Computed values

Crystal  Space group  lab value  Theory  Plasma frequency [eV]  Rms Fermi velocity [×10⁵ m/s]  Resistivity times mean free path [×10⁻¹⁶ Ω m²]  Lowest plasma frequency [eV]  Highest plasma frequency [eV]  Resistivity times mean free path along best axis [×10⁻¹⁶ Ω m²]
La2Ni2In  P4/mbm  -  r2SCAN  3.63  4.05  15.9  3.37  4.11  13.1
LiNi4Al3  P4/mmm  -  r2SCAN  6.03  6.30  8.77  6.00  6.08  8.68
SrCu2Zn2  C2/c  -  r2SCAN  4.41  5.94  16.0  4.08  4.92  13.4
MgHfPt4Si2  Amm2  -  r2SCAN  3.61  6.11  24.6  2.61  5.03  13.1
PdCuAu6  P4/mmm  -  r2SCAN  7.34  10.6  10.2  7.32  7.37  10.2
BaAu10Al2  Fmmm  -  r2SCAN  4.25  7.61  22.1  3.85  4.49  19.1
Cu3Si  Imm2  -  r2SCAN  7.29  9.97  9.47  7.16  7.51  8.68
Pu2BrCl4  R-3m  -  r2SCAN+U  0.44  0.40  107  0.33  0.61  56.9
Sr2Au3Ga4Ge  P-4m2  -  r2SCAN  4.70  6.61  15.4  2.92  5.38  12.0
WC-type VN  -  VN (Fm-3m): plasma energy 6.4 eV (film, 300 nm, spectroscopic ellipsometry)  r2SCAN  1.63  2.99  62.5  1.49  1.69  57.5
Hf2Nb4Al3C3  C2/c  -  r2SCAN  3.03  4.02  23.2  2.00  3.51  18.4
Cm2Tl3Pb3  Pmmm  -  r2SCAN  4.57  6.57  17.2  4.47  4.73  16.2
CaY  P3m1  -  r2SCAN  1.23  2.22  79.7  0.50  1.47  57.6
Mg6Ag2Al  Immm  -  r2SCAN  4.85  7.66  17.1  4.61  4.99  15.9
La4NiPt2  C2/m  -  r2SCAN  2.95  3.79  22.6  2.53  3.29  17.6
Ca5Ge2P  Pbam  -  r2SCAN  2.65  7.41  52.1  0.15  4.58  17.4
Hf2CoSi2  C2/m  -  r2SCAN  1.59  2.28  49.4  1.36  1.88  38.2
TiTaPd6  P4/mmm  -  r2SCAN  2.31  1.99  21.3  2.05  2.74  14.2
Hf2Ga3Al  Cmmm  -  r2SCAN  4.42  6.72  17.8  3.63  4.84  14.1
Cr2Os3Ir3  Pm  -  r2SCAN  3.70  3.52  14.3  3.47  3.97  12.3
Zn2SnSb3  Cc  -  r2SCAN+rVV10  3.50  6.35  27.4  3.30  3.75  23.6
Fe2Rh  Cmcm  -  r2SCAN  5.63  6.43  12.3  5.34  5.78  11.8
ScTi6Sn4  R-3m  -  r2SCAN  2.50  2.64  22.6  1.78  2.80  18.7
ZrNbNi2Ge4  P4mm  -  r2SCAN  2.71  3.67  26.7  2.23  2.93  23.2
CaY4Se5  I4/m  -  r2SCAN  5.03  7.37  15.2  4.67  5.69  12.5
triclinic IrTe2  P-1  IrTe2 (P-3m1): plasma energy 4.84 eV (single crystal, in the basal plane, 300 K, reflectance)  r2SCAN+rVV10  3.30  5.87  28.1  1.80  4.42  16.2
Au3GaBi2  Imm2  -  r2SCAN  6.40  9.64  12.1  5.82  6.77  11.0
Fe3NiAl4  P4/mmm  -  r2SCAN  3.04  3.83  22.0  2.91  3.11  20.8
Na5CeO5  C2/m  -  r2SCAN  0.94  0.98  62.0  0.81  1.11  48.1
Pd5Au2Zn2  C2/m  -  r2SCAN  5.06  6.64  13.6  4.58  5.59  11.4
SrMgAgIn2  Imm2  -  r2SCAN  5.28  7.56  13.8  5.15  5.40  12.7
ScRhIrZn  Pmmm  -  r2SCAN  5.45  6.79  11.6  5.01  5.90  10.6